Simulation summary

ScRuP [Pnma, no. 62] by r²SCAN -> E_form -1.23 eV per atom
Ru₂TiSi [Fm3̄m, no. 225] by vdW-DF3-opt2 -> E_form -0.87 eV per atom
Na₂CdPbO₄ [I4̄2m, no. 121] by HSE06 -> E_form -1.14 eV per atom
HgBHS [R3m, no. 160] by r2SCAN+rVV10 -> E_form -0.24 eV per atom
MgHg5S6 [C2] by HSE06 -> E_form -0.44 eV per atom
uranium(IV) oxide phosphate [Cmce, no. 64] by r2SCAN+U -> E_form -3.12 eV per atom
M-yttrium orthotantalate [C2/c, no. 15] by HSE06 (remark: doubtful: it includes the strain energy of another functional's geometry) -> E_form -3.40 eV per atom [experimental value: formation enthalpy -2067 kJ/mol (powder, 298 K, oxide melt solution calorimetry)]
V₄Al₄₁ [F4̄3m, no. 216] by r²SCAN -> E_form -0.09 eV per atom
HfW2B3 [Cmcm] by r²SCAN -> E_form -0.58 eV per atom
BiSb₆As [R3m, no. 160] by PET-OMat-S (machine-learned potential) -> E_form 0.03 eV per atom
BeAg₂I₃Br [Cm, no. 8] by LDA (remark: doubtful: it includes the strain energy of another functional's geometry) -> E_form -0.66 eV per atom
ZrZn₅ [Cmmm, no. 65] by PET-OMat-S (machine-learned potential) -> E_form -0.18 eV per atom
Ca12MgCu6 [Im-3] by r²SCAN -> E_form -0.05 eV per atom
HgZn₃STe₃ [P3m1, no. 156] by MACE-MPA-0 (machine-learned potential) -> E_form -0.42 eV per atom
SrYAu₂Zn₂ [P3̄m1, no. 164] by LDA -> E_form -0.63 eV per atom
Ta₅₁Ge₁₄ [P2, no. 3], non-spin-polarized by r²SCAN -> E_form -0.21 eV per atom
Sc3O2N [Immm] by r²SCAN -> E_form -2.90 eV per atom
Ni₂PtMn [P4/mmm, no. 123] by MACE-MPA-0 (machine-learned potential) -> E_form -0.26 eV per atom
SrNi₂(PO₄)₂·2H₂O [C2/m, no. 12] by r2SCAN+U -> E_form -2.02 eV per atom
La₆Rh₂Ir [P2₁/c, no. 14] by r²SCAN -> E_form -0.60 eV per atom
Fr2RbTaTe4 [I-42m] by r2SCAN+rVV10 -> E_form -0.93 eV per atom
orthorhombic perovskite magnesium metagermanate by LDA (remark: doubtful: it includes the strain energy of another functional's geometry) -> E_form -2.43 eV per atom [experimental value: MgGeO3 (phase not stated): formation enthalpy -1208.3 kJ/mol (298 K)]
GaBNP [Cmm2, no. 35] by rVV10 -> E_form -0.20 eV per atom
SrRhZnGe2 [I-4m2] by r²SCAN -> E_form -0.55 eV per atom
lanthanum orthoarsenate [I4₁/amd, no. 141] by r²SCAN -> E_form -2.59 eV per atom [experimental value: LaAsO4 (P21/c): formation enthalpy -1556.9 kJ/mol (298 K)]
Ca₃ZnMnO₆ [R3̄c, no. 167] by r²SCAN -> E_form -2.68 eV per atom
Ba₁₂SrAu₅ [Immm, no. 71] by r²SCAN -> E_form -0.44 eV per atom
LaFeNi3Cu [P-6m2] by r²SCAN -> E_form -0.15 eV per atom
Sc₆Ru₅Ag [Immm, no. 71] by r²SCAN -> E_form -0.56 eV per atom
In₂AlN₂Sb [P3m1, no. 156] by HSE06 (remark: doubtful: it includes the strain energy of another functional's geometry) -> E_form -0.10 eV per atom
IrPtSi [F4̄3m, no. 216] by r²SCAN -> E_form -0.74 eV per atom
Mg3CdAsSe2I [P1] by PBEsol -> E_form -0.82 eV per atom